Compound, Symmetry, Case, Method, Result, experiment
zircon (ZrSiO₄), -, at 20 GPa, DFT (PBEsol), cell parameter a 6.432 Å; cell parameter along the c axis 5.873 Å; calculated density 5.011 g/cm^3; average distance from each atom to its closest neighbor 1.678 Å; min. Si–1NN distance 1.603 Å; longest Si–neighbour distance in the first coordination sphere 1.603 Å, "ZrSiO4 (zircon, I41/amd) at ambient pressure: density 4.68 g/cm³ (298 K, approximate); ZrSiO4 (zircon, tetragonal, I41/amd) at ambient pressure: a = 6.606, c = 5.977 Å"
rhombohedral C, #166, -2.4% biaxial strain in the (0001) plane, rev-vdW-DF2, cell parameter a 2.406 Å; cell parameter along the c axis 20.11 Å; calculated density 2.374 g/cm^3; average distance from each atom to its closest neighbor 1.389 Å; min. C–1NN distance 1.389 Å; longest C–neighbour distance in the first coordination sphere 1.389 Å, "unstrained C (hexagonal, P63/mmc): density 2.26 g/cm³ (293 K)"
thortveitite (Sc2Si2O7), C2/m, -, DFT (PBEsol), cell parameter a 6.487 Å; b-axis lattice constant 8.501 Å; cell parameter along the c axis 4.702 Å; calculated density 3.387 g/cm^3; average distance from each atom to its closest neighbor 1.715 Å; average nearest-neighbor distance around Sc (CN = 6) 2.117 Å, "a = 6.503, b = 8.498, c = 4.682 Å (structure refinement, on the paper's own axes), density 3.39 g/cm³"
orthorhombic HfTiCSi, #31, "O incorporated on the C sublattice, 12.5% O", DFT (PBEsol), cell parameter a 3.041 Å; b-axis lattice constant 6.953 Å; cell parameter along the c axis 5.268 Å; avg. dopant–NN distance (7 neighbors) 2.356 Å; volume change per atom 3.459 %, -
hexagonal ordered Si₀.₅Sn₀.₅, #186, +2.25% biaxial strain in the (0001) plane, r2SCAN meta-GGA, cell parameter a 4.333 Å; cell parameter along the c axis 6.941 Å; calculated density 4.319 g/cm^3; average distance from each atom to its closest neighbor 2.623 Å; min. Si–1NN distance 2.623 Å; longest Si–neighbour distance in the first coordination sphere 2.641 Å, -
Ge2SiC, P-4m2, -3% uniaxial strain along [001], r2SCAN meta-GGA, cell parameter a 3.600 Å; cell parameter along the c axis 4.992 Å; calculated density 4.756 g/cm^3; average distance from each atom to its closest neighbor 2.142 Å; min. Si–1NN distance 2.305 Å; longest Si–neighbour distance in the first coordination sphere 2.305 Å, -
δ′-NbN, P63/mmc, +1.2% biaxial strain in the (0001) plane, DFT (PBEsol), cell parameter a 2.994 Å; cell parameter along the c axis 5.473 Å; calculated density 8.358 g/cm^3; average distance from each atom to its closest neighbor 2.204 Å; min. N–1NN distance 2.204 Å; longest N–neighbour distance in the first coordination sphere 2.204 Å, "unstrained NbN (cubic, Fm-3m): density 8.47 g/cm³ (298 K); unstrained NbN (hexagonal, P63/mmc): a = 2.968, c = 5.548 Å"
AgCd, Pm-3m, -, DFT (PBEsol), cell parameter a 3.307 Å; calculated density 10.12 g/cm^3; average distance from each atom to its closest neighbor 2.864 Å; min. Ag–1NN distance 2.864 Å; longest Ag–neighbour distance in the first coordination sphere 2.864 Å, a = 3.32 Å (CsCl type)
hexagonal BaAuSb, #194, -, DFT (PBEsol), cell parameter a 4.745 Å; cell parameter along the c axis 9.228 Å; calculated density 8.418 g/cm^3; average distance from each atom to its closest neighbor 3.020 Å, "a = 4.75, c = 9.327 Å (synchrotron powder X-ray diffraction)"
rock-salt MgSe, Fm-3m, -, DFT (PBEsol), cell parameter a 5.450 Å; calculated density 4.239 g/cm^3; average distance from each atom to its closest neighbor 2.725 Å; min. Mg–1NN distance 2.725 Å; longest Mg–neighbour distance in the first coordination sphere 2.725 Å, "a = 5.46 Å (rock salt, 300 K, X-ray diffraction), density 4.2 g/cm³ (rock salt)"
rutile MgF2, P42/mnm, at 6 GPa, DFT (PBEsol), cell parameter a 4.538 Å; cell parameter along the c axis 3.011 Å; calculated density 3.337 g/cm^3; average distance from each atom to its closest neighbor 1.941 Å; min. Mg–1NN distance 1.941 Å; longest Mg–neighbour distance in the first coordination sphere 1.968 Å, "MgF2 (sellaite, P42/mnm) at ambient pressure: density 3.18 g/cm³; MgF2 (tetragonal, P42/mnm) at ambient pressure: a = 4.623, c = 3.052 Å (298 K)"
chalcopyrite CuAlS₂, -, -, r2SCAN meta-GGA, cell parameter a 5.293 Å; cell parameter along the c axis 10.46 Å, a = 5.323 Å
zinc-blende CdS, #216, -, DFT (PBEsol), cell parameter a 5.833 Å; calculated density 4.836 g/cm^3; average distance from each atom to its closest neighbor 2.526 Å; average nearest-neighbor distance around Cd (CN = 4) 2.526 Å, "a = 5.825 Å (zincblende, 298 K), density 4.82 g/cm³ (cubic)"
fergusonite LaNbO4, C2/c, -, DFT (PBEsol), cell parameter a 7.237 Å; b-axis lattice constant 11.41 Å; cell parameter along the c axis 5.151 Å; calculated density 6.043 g/cm^3; average distance from each atom to its closest neighbor 1.974 Å; β (conventional cell) 130.1 degrees, "a = 5.558, b = 11.529, c = 5.201 Å (monoclinic fergusonite, 300 K, I2/a setting, powder XRD, on the paper's own axes), density 5.906 g/cm³ (monoclinic, powder, X-ray density, XRD unit cell)"
calcite CaCO₃, #167, at 5 GPa, r2SCAN meta-GGA, cell parameter a 4.979 Å; cell parameter along the c axis 16.31 Å; calculated density 2.848 g/cm^3; average distance from each atom to its closest neighbor 1.492 Å; min. Ca–1NN distance 2.315 Å; longest Ca–neighbour distance in the first coordination sphere 2.315 Å, "CaCO3 (calcite, R-3c) at ambient pressure: a = 4.994, c = 17.08 Å, density 2.7106 g/cm³ (from X-ray cell)"
α-Ga, -, at 10 GPa, DFT (PBEsol), cell parameter a 4.266 Å; cell parameter along the c axis 4.315 Å; calculated density 6.861 g/cm^3; average distance from each atom to its closest neighbor 2.382 Å; min. Ga–1NN distance 2.382 Å; longest Ga–neighbour distance in the first coordination sphere 2.647 Å, "Ga (Cmce): a = 4.511, b = 7.645, c = 4.517 Å (diffraction, on the paper's own axes); Ga (Cmce) at ambient pressure: density 5.93 g/cm³ (293 K)"
fcc Ag, -, -, DFT (PBEsol), cell parameter a 4.051 Å; calculated density 10.78 g/cm^3; average distance from each atom to its closest neighbor 2.865 Å; average nearest-neighbor distance around Ag (CN = 12) 2.865 Å, "a = 4.09 Å (fcc, 300 K, derived from recommended density), density 10.49 g/cm³ (at STP)"
tetragonal Li₂SrGeS₄, #121, "Sb incorporated on the Ge sublattice, under +0.8% of biaxial strain in the (001) plane, 1 in 4", DFT-LDA, cell parameter a 6.505 Å; cell parameter along the c axis 7.622 Å; avg. dopant–NN distance (4 neighbors) 2.454 Å; volume change per atom 1.489 %, -
anti-rutile Ti₂N, -, -, r2SCAN meta-GGA, cell parameter a 4.935 Å; cell parameter along the c axis 3.023 Å; calculated density 4.950 g/cm^3; average distance from each atom to its closest neighbor 2.072 Å, "a = 4.945, c = 3.034 Å (database), density 4.913 g/cm³ (X-ray density)"
trigonal Hf₂N₂S, #164, at 12 GPa, DFT (PBEsol), cell parameter a 3.495 Å; cell parameter along the c axis 6.185 Å; calculated density 10.59 g/cm^3; average distance from each atom to its closest neighbor 2.194 Å; min. S–1NN distance 2.708 Å; longest S–neighbour distance in the first coordination sphere 3.022 Å, -
hcp Cd, -, +0.8% uniaxial strain along [0001], DFT (PBEsol), cell parameter a 2.935 Å; cell parameter along the c axis 5.691 Å; calculated density 8.795 g/cm^3; average distance from each atom to its closest neighbor 2.935 Å; min. Cd–1NN distance 2.935 Å; longest Cd–neighbour distance in the first coordination sphere 3.312 Å, "unstrained Cd (hcp, P63/mmc): a = 2.979, c = 5.616 Å (293 K); unstrained Cd (hexagonal, P63/mmc): density 8.65 g/cm³ (298 K)"
Zn2SSe, P-4m2, -, DFT (PBEsol), cell parameter a 3.883 Å; cell parameter along the c axis 5.490 Å; calculated density 4.851 g/cm^3; average distance from each atom to its closest neighbor 2.357 Å; min. S–1NN distance 2.336 Å; longest S–neighbour distance in the first coordination sphere 2.336 Å, -
trigonal GaAl₂N₃, #156, -, DFT (PBEsol), cell parameter a 3.124 Å; cell parameter along the c axis 7.650 Å; calculated density 4.256 g/cm^3; average distance from each atom to its closest neighbor 1.901 Å, -
hexagonal LaPt₅, #191, -, DFT (PBEsol), cell parameter a 5.379 Å; cell parameter along the c axis 4.377 Å; calculated density 16.87 g/cm^3; average distance from each atom to its closest neighbor 2.754 Å, "a = 5.39, c = 4.38 Å (quoted from Pearson's handbooks)"